First-principles data

Task: estimate the PBEsol result for cubic NbV (No. 221).
Answer: bulk modulus B 186 GPa
In the lab, NbV (alloy, Im-3m) shows a bulk modulus of 153.8 GPa (from elastic constants measured by in-situ neutron diffraction).

Q: What does r2SCAN give for B2 ScRu (Pm-3m)?
A: The bulk modulus B is 152 GPa.

Q: What does r2SCAN give for cubic Be<sub>2</sub>PtZr (No. 225)?
A: The bulk modulus B is 172 GPa.

Task: estimate the r2SCAN result for VBeGe (P63/mmc).
Answer: bulk modulus B 131 GPa